crystal & symmetry & system & method & remark & result & lab value \\
\hline
Ag3SbSe2S2 & C2 & electrons & HSE06 with spin–orbit coupling & - & Seebeck coefficient S at T = 600 K and doping concentration 1e+18 cm⁻³ -385 μV/K; Seebeck coefficient S at T = 600 K and doping concentration 1e+19 cm⁻³ -198 μV/K; Seebeck coefficient S at T = 600 K and doping concentration 1e+20 cm⁻³ -69 μV/K & - \\
Zn₅Te₃Se₂ & P-4m2 & - & r2SCAN+rVV10 & - & mass per unit volume 5.60 g/cc; formation energy ΔE_cp relative to the most competing phases 16 meV per atom; atomization energy per atom 2.77 eV/atom & - \\
K₂Ca₃I₈ & C2/m & - & r2SCAN+rVV10 & - & energy above the ground-state hull 30 meV per atom; atomization energy per atom 3.33 eV/atom; mass per unit volume 3.50 g/cc; formation energy with SOC -1.762 eV/atom & - \\
La₈PdAs₃Te₄ & R-3m & - & r2SCAN+rVV10 & - & 11 component of the elastic stiffness tensor in Voigt notation 105 GPa; 12 component of the elastic stiffness tensor in Voigt notation 36.7 GPa; 13 component of the elastic stiffness tensor in Voigt notation 46.5 GPa; 33 component of the elastic stiffness tensor in Voigt notation 89.5 GPa; 44 component of the elastic stiffness tensor in Voigt notation 45.0 GPa; 14 component of the elastic stiffness tensor in Voigt notation -16.8 GPa & - \\
Hf2PdAu3 & P4mm & - & DFT-r2SCAN & - & 11 component of the elastic stiffness tensor in Voigt notation 217 GPa; 12 component of the elastic stiffness tensor in Voigt notation 170 GPa; 13 component of the elastic stiffness tensor in Voigt notation 123 GPa; 33 component of the elastic stiffness tensor in Voigt notation 328 GPa; 44 component of the elastic stiffness tensor in Voigt notation 73.0 GPa; 66 component of the elastic stiffness tensor in Voigt notation 119 GPa & - \\
In₂TeO₆ & P321 & Te-on-In antisite defect, Wyckoff position 3f (0.71, 0, 0.5) & r2SCAN with HSE06 band edges & further charges may be stable & PL FWHM (300 K, hole capture, initial charge +1) 0.58 eV & - \\
Ca₂AuGa₅ & Cmcm & - & DFT-r2SCAN & - & mean Bader atomic volume of calcium 14.1 Å³; mean Bader atomic volume of gold 32.1 Å³; mean Bader atomic volume of gallium 20.5 Å³ & - \\
BaZrO3 & I4/mcm & - & DFT-r2SCAN & - & bulk modulus B 161 GPa & - \\
Hf₆NbIn₅ & Cmmm & - & DFT-r2SCAN & - & reflectivity at 450 nm 51 %; reflectivity at 550 nm 52 %; reflectivity at 633 nm 52 %; reflectivity at 650 nm 52 % & - \\
Hf4GeP & P4/mcc & - & DFT-r2SCAN & - & average volume per atom 18.4 A^3/atom & - \\
anticotunnite Li₂O & - & Li vacancy, 4c site (0.01, 0.25, 0.16) & r2SCAN with HSE06 band edges & further charges may be stable & emission FWHM at 300 K for electron capture in charge state 0 0.81 eV & - \\
Mn₂O₃ & Ia-3 & - & DFT-r2SCAN & - & formation energy per atom -2.08 eV/atom & formation enthalpy -958 kJ/mol (cubic, 298 K) \\
D022 HfGa3 & I4/mmm & - & DFT-r2SCAN & - & Hf 5d contribution to N(E_F) in states per eV per Hf atom 0.53; Ga 4s contribution to N(E_F) in states per eV per Ga atom 0.015; Ga 4p contribution to N(E_F) in states per eV per Ga atom 0.12 & - \\
Ca2Ru2Rh3B4 & Fmmm & - & DFT-r2SCAN & - & ε_2^inter(0.5 eV) 58; ε_2^inter(0.75 eV) 32; ε_2^inter(1 eV) 21; ε_2^inter(1.25 eV) 19; ε_2^inter(1.5 eV) 21; ε_2^inter(2 eV) 14 & - \\
LiBaNpO₅ & C2/c & - & DFT-HSE06 & - & calculated VBM–CBM gap 3.04 eV & - \\
Au₇Sn₃ & C2/m & - & DFT-r2SCAN & - & spectral width of the hyperbolic regime 0.00 eV; mean imaginary part of the interband dielectric function from 800 to 2500 nm 64 & - \\
Hf₃RuAl₃Ge₂ & P-62m & - & DFT-r2SCAN & - & hydrostatic bulk modulus 143 GPa & - \\
TiPt₆Al & P4/mmm & - & DFT-r2SCAN & - & Fermi-level density of states g(E_F) in the presence of SOC 0.46 per eV per atom; cohesive energy per atom with spin-orbit coupling (SOC) 5.71 eV/atom & - \\
Cs₂CaNb₂O₇ & I4/mmm & - & r2SCAN shifted to the HSE06 gap & - & optical absorption edge at 1 μm⁻¹ (direct transitions only) 4.09 eV; calculated absorption onset relative to the band gap 1.20 eV; optical absorption edge at 10 μm⁻¹ (direct transitions only) 4.73 eV; direct absorption coefficient at 589 nm 0.00 per μm; photovoltaic efficiency limit of a 0.5 μm film from direct optical transitions 0.0 % & - \\
CaTiO₃(100) (Pnma)/Ca₂Si(011) (Pnma) interface & - & - & r2SCAN+rVV10 & - & work of separation (WoS) 1.20 J/m²; shortest interfacial contact distance 2.21 Å; interfacial dipole energy 1.28 eV & - \\
LaGeSbO6 & P312 & - & DFT-r2SCAN & - & powder SHG coefficient 0.70 pm/V; maximum second-order NLO coefficient d for co-polarized fundamental and SH waves 1.01 pm/V; nonlinear optical Miller delta δ_M 0.036 pm/V & - \\
Sc₂Mg₂InGa & P-6m2 & - & DFT-r2SCAN & - & hydrostatic bulk modulus 65.1 GPa & - \\
ScTi₄Mn₂ & R-3m & double counting: fixed, bands: r2scan, kelvin: 600 & r2SCAN+DMFT at 600 K with a fixed double counting & - & relative DMFT spectral weight of the magnetic ions at the poorer gap edge (taken as 0 for no gap or a gap set by a wide band) 0.00 % & - \\
As2O3 & P31c & - & DFT-r2SCAN & - & average volume per atom 15.4 A^3/atom & As2O3 (P21/c): volume 15.30 Å³/atom (diffraction) \\
Tc₃Se₄I & P2₁/c & Te on the I site & DFT-HSE06 & - & (−1/0) charge transition level above the VBM 1.17 eV; (−1/0) charge transition level below the CBM 0.28 eV & - \\
GeO & Pmn21 & - & HSE06 with spin–orbit coupling & - & σ_a/τ (undoped, 900 K) 0.00044 ×10¹⁸ per Ω m s; intrinsic σ/τ along b at 900 K 0.00041 ×10¹⁸ per Ω m s; intrinsic electrical conductivity in the c direction divided by the relaxation time at 900 K 0.00061 ×10¹⁸ per Ω m s & - \\
Ge₂ON₂(110) (Cmc2₁)/AlAs(110) (F-43m) stack & - & - & r2SCAN+rVV10 with HSE06 band edges & - & ΔE_v (film relative to the substrate) -2.12 eV; ΔE_c (film relative to the substrate) 0.36 eV & - \\
Ti₃RhC & Cmcm & - & DFT-r2SCAN & - & 11 component of the elastic stiffness tensor in Voigt notation 342 GPa; 12 component of the elastic stiffness tensor in Voigt notation 119 GPa; 13 component of the elastic stiffness tensor in Voigt notation 95.5 GPa; 22 component of the elastic stiffness tensor in Voigt notation 275 GPa; 23 component of the elastic stiffness tensor in Voigt notation 153 GPa; 33 component of the elastic stiffness tensor in Voigt notation 320 GPa & - \\
Sn₂Ge₅Si & R3m & - & DFT-PBEsol & - & lowest optical phonon frequency at Γ (imaginary shown as negative) 31.87 cm^-1 & - \\
La2Ir3Al & R-3m & - & DFT-r2SCAN & - & calculated fundamental gap including spin–orbit effects 0.00 eV & - \\
Ba2Pt4ZnGa3 & P-4m2 & - & DFT-r2SCAN & - & ε′(633 nm) -6.6; imaginary dielectric function ε_2(633 nm) 16 & - \\
CaAl2Se4 & Cccm & - & r2SCAN+rVV10 and r2SCAN & - & main Raman peak position 218 cm^-1; area % of the strongest Raman peak 56; Raman scattering efficiency S of the strongest mode 1300 ×10⁻⁹ per cm per sr; total Raman efficiency S_tot 2300 ×10⁻⁹ per cm per sr; average electronic permittivity ε_el 5.38 & - \\